First-principles data

## La₃MgN (lanthanum magnesium nitride) in Cmmm
r²SCAN+rVV10 results
ρλ figure of merit along the worst transport axis: 28.1 ×10⁻¹⁶ Ω m²

## intermetallic TaMoGa in I4mm
DFT-r2SCAN results
bare conduction-electron plasma energy Ep: 2.92 eV
lowest bare plasma energy over all polarisations: 2.69 eV
energy of the lowest plasmon mode: 20.53 eV
threshold photon energy ħω_ib for interband absorption: 0.31 eV
solar absorptance αs (opaque): 46 %
fraction of daylight transmitted by a 10-nm-thick film: 18 %

## In in I4/mmm, isolated Nb solute atom
DFT-r2SCAN results
remark: it replaces In
solution energy referenced to the solute's elemental chemical potential: 1.02 eV
E_sol at the solubility limit: 1.49 eV
volume change ΔV: -21.3 Å³ per solute atom
magnetic moment of the solute atom: 1.1 μB

## LiNb6Cl19 in Pmma
r²SCAN+rVV10 results
Nb 4d orbital occupancy per atom: 3.8
Cl 3p orbital occupancy per atom: 5.3
chlorine 3p band centre (filled states only, valence band top at zero): -3.95 eV

## intermetallic LaIrAl₂ in R-3m
DFT-r2SCAN results
La 5d orbital occupancy per atom: 2.1
centroid of the occupied La 5d PDOS (EF = 0): -1.71 eV
La 4f orbital occupancy per atom: 0.1
centroid of the occupied La 4f PDOS (EF = 0): -1.55 eV
Ir 5d orbital occupancy per atom: 8.2
centroid of the occupied Ir 5d PDOS (EF = 0): -2.82 eV

## BaTe₂ (barium telluride) in Pnma, n-type carriers
r²SCAN with spin–orbit coupling results
remark: The undoped crystal's own electrons and holes change the coefficient by 10 μV/K or more up to 10¹⁸ per cm³ at 600 K and up to 10¹⁹ at 900 K, and the second set's often at heavier doping and lower temperature too. Those values hang on the gap, and on giving electrons and holes the same relaxation time. r2SCAN usually makes a gap too narrow. HSE06 gives these bands a gap of 0.76 eV
peak τ-scaled power factor σS²/τ at 300 K: 10 ×10¹⁰ W/(m K² s)
peak τ-scaled power factor σS²/τ at 600 K: 19 ×10¹⁰ W/(m K² s)
peak τ-scaled power factor σS²/τ at 900 K: 25 ×10¹⁰ W/(m K² s)

## BiCuOTe in P4/nmm
r²SCAN+rVV10 results
volumetric mass density: 8.99 g/cm3
signed distance to the hull of all other phases (positive above): 23 meV per atom
cohesive energy Ec: 3.65 eV/atom

## cotunnite-type PbBr₂ in Pnma
r²SCAN+rVV10 results
energy spacing of the two uppermost valence bands: 0.00 eV

## C₇H₆N₄Zn in C2/c
r²SCAN+rVV10 shifted to the HSE06 gap results
static index of refraction (electronic only): 1.67
optical dielectric constant: 2.78
index of refraction n for 589 nm light: 1.70
long-wavelength Δn: 0.174
birefringence Δn at 589 nm: 0.190
reciprocal dispersive power: 32

## Li₂PbP₂O₇ in R32
DFT-r2SCAN results
electron DOS effective mass: 4.1 m_e
NC (300 K): 2.1e+20 cm⁻³
gap to the next-higher conduction band: 0.64 eV
mh*: 3.3 m_e
valence-band density-of-states effective mass: 3.2 m_e
effective valence band density of states (300 K): 1.4e+20 cm⁻³

## Tl₂CaO₂ (thallium calcium oxide) in R-3m, T/K = 300
r²SCAN+rVV10 results
lattice thermal conductivity κL of an individual 100 nm crystallite along the a axis: 4.7 W/(m K)
intragranular κ_lat along the b axis (grain size 100 nm): 4.7 W/(m K)
single-grain lattice thermal conductivity κl (c axis, 100 nm grain): 0.63 W/(m K)

## ZnAl₂GeSb₄ in I-42m, carriers: both
PBEsol, with HSE06's band energies results
acoustic-phonon resistivity share ρac/ρ for electrons (nearest 5%): 10 %
HSE06 electron DOS effective mass: 0.41 m_e
hole mobility along the highest-mobility axis (full matrix elements): 830 cm²/Vs
in-plane hole mobility (ab plane of a tetragonal, trigonal or hexagonal crystal): 790 cm²/Vs
hole mobility parallel to the c axis of a uniaxial crystal: 830 cm²/Vs
p-type weighted mobility μp(md*/m0)^(3/2): 280 cm²/Vs

## La₆Mg₂₃Te (lanthanum magnesium telluride) in Fm-3m
DFT-r2SCAN results
bare conduction-electron plasma energy Ep: 1.84 eV
energy of the lowest plasmon mode: 10.84 eV
localised surface plasmon Q factor (−ε1/ε2) for 633 nm light: 0.64
solar absorptance αs (opaque): 34 %
fraction of daylight transmitted by a 10-nm-thick film: 26 %
average imaginary part of the interband relative permittivity (800–2500 nm): 53

## VW3 in Fm-3m, (100) surface, ending in 2 W over VW and, on the other side, ending in VW over 2 W
DFT-r2SCAN results
mean surface energy γ: 4.35 J m-2
isotropic part of the mean tensile surface stress: 2.5 N/m

## chalcopyrite ZnGeAs₂ in I-42d
DFT-r2SCAN results
V/N: 23 A^3/atom
experiment: volume 22.40 Å³/atom (diffraction)

## LaPdBi in F-43m
r²SCAN+rVV10 results
shear elastic modulus: 36.3 GPa
E-modulus: 94.7 GPa
Poisson ratio: 0.30
volumetric mass density: 9.23 g/cm3
modulus of hydrostatic compression: 80.0 GPa
universal anisotropy index A^U: 0.20
experiment: Young's modulus 83 GPa (half-Heusler, polycrystal, spark plasma sintered, PEM)

## W2Ru5 in R-3m
rev-vdW-DF2 results
electronic DOS in a window of about ±0.2 eV centered on the Fermi energy: 1.132 states/eV per atom

## La₃Ge₃Cl₂ in C2/m
HSE06 with spin–orbit coupling results
smallest principal value of intrinsic σ/τ at 300 K: 11 ×10¹⁸ per Ω m s
smallest principal value of intrinsic σ/τ at 600 K: 10 ×10¹⁸ per Ω m s
smallest principal value of intrinsic σ/τ at 900 K: 9.3 ×10¹⁸ per Ω m s

## BaAlGeF in P4/nmm, XPS F 1s signal
DFT-HSE06 results
BE relative to EF: 683.73 eV

## ordered Hg₀.₅Cd₀.₅S₀.₅Te₀.₅ in R3m, (0001) biaxial strain, ε = -1%
DFT-PBEsol results
elastic strain energy: 1.606 meV per atom
average in-plane stress (σxx + σyy)/2 (tensile > 0): -0.803 GPa

## Sc3GaAlN5 in R3m
DFT-HSE06 results
computed largest eigenvalue gap in the neighborhood of the Fermi level: 1.784 eV
computed energy gap between occupied and unoccupied states: 1.784 eV

## α-Fe
r²SCAN, at 300 K with vibrations results
V/N: 12 A^3/atom
experiment: volume 11.77 Å³/atom (300 K, diffraction)

## NiAs-type PtSn in P63/mmc, +1.6% biaxial strain in the (11-20) plane, other dimensions held
PET-OMAD-S (machine-learned potential) results
softest optical mode frequency at q = 0 (negative if unstable): 72.37 1/cm

## Hf₆N₅ (hafnium nitride) in C2/m
DFT-r2SCAN results
electronic density of states N(EF) with SO coupling: 0.33 per eV per atom
binding energy per atom relative to free atoms (SOC included): 7.20 eV/atom

## rock-salt BaO in Fm-3m, r2SCAN-optimized structure
HSE06, changed by as much as spin-orbit coupling changes the semilocal one results
computed energy gap: 3.3 eV
experiment: band gap 3.9 eV

## (1 0 3) intermetallic Y₅Cd₄Al surface in P4/mmm
DFT-r2SCAN results
surface energy σ: 1.2 J m-2

## K/CdSe(10-10) Schottky junction
r²SCAN with HSE06 band edges results
remark: this method failed a lab check: a barrier's change between two contacts on one III–V crystal; this method failed a lab check: a barrier's change between two nitrides or other such compounds on Si or Ge
φBn: -0.87 eV
φBp: 2.28 eV

## LaRu₂In₂B (lanthanum ruthenium indium boride) in P4/mmm
DFT-r2SCAN results
plasma energy ħω_p: 2.63 eV
rms band velocity at the Fermi level: 4.04 ×10⁵ m/s
resistivity–mean free path product (ρλ): 30.6 ×10⁻¹⁶ Ω m²
lowest Drude plasma frequency: 2.43 eV
maximum plasma energy ħω_p: 3.00 eV
ρλ along the most favorable axis: 27.3 ×10⁻¹⁶ Ω m²

## C₁₀H₂₂Br₂N₂ in C2/c
r²SCAN+rVV10 results
shear elastic modulus: 4.7 GPa
E-modulus: 12.6 GPa
Poisson ratio: 0.34
volumetric mass density: 1.67 g/cm3
modulus of hydrostatic compression: 12.2 GPa
universal anisotropy index A^U: 1.8

## intermetallic MoNi₄Pd₃ in I4/mmm
DFT-r2SCAN results
Mo 4d orbital occupancy per atom: 5.2
centroid of the occupied Mo 4d PDOS (EF = 0): -3.45 eV
Ni 3d orbital occupancy per atom: 8.8
centroid of the occupied Ni 3d PDOS (EF = 0): -1.85 eV
Pd 4d orbital occupancy per atom: 9.3
centroid of the occupied Pd 4d PDOS (EF = 0): -3.42 eV

## ordered Sc₀.₁₂₅Al₀.₈₇₅N in Cm, interstitial H (Hᵢ)
r²SCAN with HSE06 band edges results
(-/+) thermodynamic transition level above the valence band edge: 3.35 eV
(-/+) thermodynamic transition level below the conduction band edge: 2.00 eV

## c-In₂O₃, positive charge carriers (holes)
r²SCAN with spin–orbit coupling results
remark: The holes are so heavy that they may hop rather than move in bands, which the calculation assumes
thermoelectric power at 600 K and a carrier density of 1e+18 cm⁻³: 861 μV/K
thermoelectric power at 600 K and a carrier density of 1e+19 cm⁻³: 663 μV/K
thermoelectric power at 600 K and a carrier density of 1e+20 cm⁻³: 464 μV/K
thermoelectric power at 600 K and a carrier density of 1e+21 cm⁻³: 266 μV/K